## MnSe (NaCl type, Fm-3m, Z = 4)
Measured results
unit cell volume: 162.8 Å³

## SrMnSe2O6 (P21/c, 40 atoms per cell, 298 K, diffraction)
Measured results
unit cell volume: 629.4 Å³

## Ba3CrO5 (I4/mcm, 36 atoms per cell, Guinier powder XRD)
Measured results
unit cell volume: 622.5 Å³

## Pb (P63/mmc, 2 atoms per cell, diffraction)
Measured results
unit cell volume: 58.63 Å³

## RbCaF3 (cubic perovskite, Pm-3m, 5 atoms per cell, X-ray powder diffraction)
Measured results
unit cell volume: 88.24 Å³

## Ta4AlC3 (α, P63/mmc, 16 atoms per cell)
Measured results
unit cell volume: 200.6 Å³

## PbTiO3 (tetragonal perovskite, P4mm, 5 atoms per cell, 298 K)
Measured results
unit cell volume: 63.13 Å³

## YPd3 (Pm-3m, Z = 1)
Measured results
unit cell volume: 67.37 Å³

## CdTe (zincblende, F-43m, Z = 4, 300 K)
Measured results
unit cell volume: 272.1 Å³

## Sb2Te3 (rhombohedral tetradymite, R-3m, hexagonal axes, Z = 3, 300 K, hexagonal setting, powder XRD)
Measured results
unit cell volume: 476.3 Å³

## Pr5Co2B6 (R-3m, hexagonal axes, 39 atoms per cell, 298 K)
Measured results
unit cell volume: 637.5 Å³

## ReB2 (P63/mmc, Z = 2, synchrotron powder XRD)
Measured results
unit cell volume: 54.54 Å³

## Sr2MnGe2O7 (P-421m, 24 atoms per cell, 2.5 K, powder neutron diffraction)
Measured results
unit cell volume: 364.4 Å³

## MoTe2 (2H, P63/mmc, 6 atoms per cell, literature diffraction data)
Measured results
unit cell volume: 149.8 Å³

## YNi5 (P6/mmm, Z = 1)
Measured results
unit cell volume: 82.38 Å³

## LaAlO3 (trigonal, R-3c, hexagonal axes, Z = 6)
Measured results
unit cell volume: 331.4 Å³

## CsC4O4N3H2 (P21/c, 56 atoms per cell, 298 K, diffraction)
Measured results
unit cell volume: 723.6 Å³

## C3H7O5N (P21/c, Z = 4, 295 K, diffraction)
Measured results
unit cell volume: 559.9 Å³

## Te (P3121, 3 atoms per cell, diffraction)
Measured results
unit cell volume: 102 Å³

## BaFe2S4 (β, I4/m, 14 atoms per cell)
Measured results
unit cell volume: 312 Å³

## H4OF2 (P21/c, 28 atoms per cell, diffraction)
Measured results
unit cell volume: 235.5 Å³

## Be (β, bcc, Im-3m, 2 atoms per cell, high-temperature phase)
Measured results
unit cell volume: 16.61 Å³

## SiC (β (cubic), F-43m, Z = 4)
Measured results
unit cell volume: 82.26 Å³

## Hf3Si3Ni2 (Cmcm, 32 atoms per cell, diffraction)
Measured results
unit cell volume: 491.3 Å³

## Na2Sn(OH)6 (R-3, hexagonal axes, Z = 3)
Measured results
unit cell volume: 436.9 Å³

## LiMnSe2 (P3m1, 4 atoms per cell, single crystal, single-crystal X-ray diffraction)
Measured results
unit cell volume: 100.7 Å³

## ScFeZn4O7 ((1,4)-type, P63/mmc, 26 atoms per cell)
Measured results
unit cell volume: 305 Å³

## CdGa2Se4 (defect chalcopyrite, I-4, 14 atoms per cell, 298 K)
Measured results
unit cell volume: 351.3 Å³

## Ge (α, cF8, Fd-3m, 8 atoms per cell, 298 K)
Measured results
unit cell volume: 181.1 Å³

## Ba2ThCu2S5 (C2/m, Z = 2, 100 K, diffraction)
Measured results
unit cell volume: 469.8 Å³

## CeNi3 (P63/mmc, Z = 6, diffraction)
Measured results
unit cell volume: 352.2 Å³

## PdSbSe (milotaite, cubic, P213, Z = 4)
Measured results
unit cell volume: 252.2 Å³